Calculated properties

| compound | space group | system | theory | result | measured |
|---|---|---|---|---|---|
| WTeSe | - | sheet, +2.25% biaxial strain in its plane | Stillinger-Weber (force field) | min. optical phonon freq. at Γ (imag. as negative) 95.45 cm^-1 | - |
| antifluorite lithium sulfide | - | applied [110]–[001] shear of +3% | DFT-PBE | min. optical phonon freq. at Γ (imag. as negative) 304.3 cm^-1 | - |
| half-Heusler TiIrSb | F-43m, no. 216 | - | DFT (LDA) | min. optical phonon freq. at Γ (imag. as negative) 197.6 cm^-1 | - |
| CuAlTe2 (copper aluminum ditelluride) | R-3m, no. 166 | - | DFT-PBEsol | min. optical phonon freq. at Γ (imag. as negative) 54.19 cm^-1 | - |
| AlB2-type MgB2 | P6/mmm | - | PET-OMat-S (machine-learned potential) | min. optical phonon freq. at Γ (imag. as negative) 325.7 cm^-1 | - |
| TiAgAl2 | P4/mmm, no. 123 | - | DFT-PBEsol | min. optical phonon freq. at Γ (imag. as negative) 151.1 cm^-1; phonon-limited basal-plane resistivity at 300 K 14.75 micro-ohm cm; phonon-limited electrical resistivity ρc at 300 K 9.390 micro-ohm cm; electron-phonon interaction constant lambda 0.192; conduction-electron mean free path at 300 K 12.23 nm | - |
| Ti2NbRu3 | P4/mmm | - | PET-OMAD-S (machine-learned potential) | min. optical phonon freq. at Γ (imag. as negative) 103.6 cm^-1 | - |
| AlB2-type YB2 | P6/mmm | +1.5% biaxial strain in the (10-10) plane | PET-MAD-S 1.6 (machine-learned potential) | min. optical phonon freq. at Γ (imag. as negative) 309.4 cm^-1 | - |
| Cu3Au-type ScPt3 | - | uniaxial [001] strain of +4.5% | DFT-r2SCAN | min. optical phonon freq. at Γ (imag. as negative) 105.3 cm^-1; phonon-limited basal-plane resistivity at 300 K 19.93 micro-ohm cm; phonon-limited electrical resistivity ρc at 300 K 19.82 micro-ohm cm; electron-phonon interaction constant lambda 0.385; conduction-electron mean free path at 300 K 7.320 nm | - |
| calcite-type scandium borate | - | pressure: 4.5 GPa | DFT-PBEsol | min. optical phonon freq. at Γ (imag. as negative) 167.5 cm^-1; directionally averaged lattice thermal conductivity κL at 300 K 16.16 W/(m K); 300 K lattice thermal conductivity (LTC) transverse to the c axis 16.67 W/(m K); lattice thermal conductivity parallel to c (300 K) 15.13 W/(m K); isotropic average of the lattice thermal conductivity tensor at 300 K in the absence of isotopic disorder 16.28 W/(m K) | ScBO3 (R-3c) at ambient pressure: thermal conductivity 23 W/(m K) (along c, 300 K, absolute steady-state longitudinal heat flow) |
| AgSn | I41/amd, no. 141 | - | DFT-PBEsol | min. optical phonon freq. at Γ (imag. as negative) 53.12 cm^-1 | - |
| breithauptite (nickel antimonide) | P63/mmc, no. 194 | uniaxial [0001] strain of -3% | SevenNet-l3i5 (machine-learned potential) | min. optical phonon freq. at Γ (imag. as negative) 101.2 cm^-1 | - |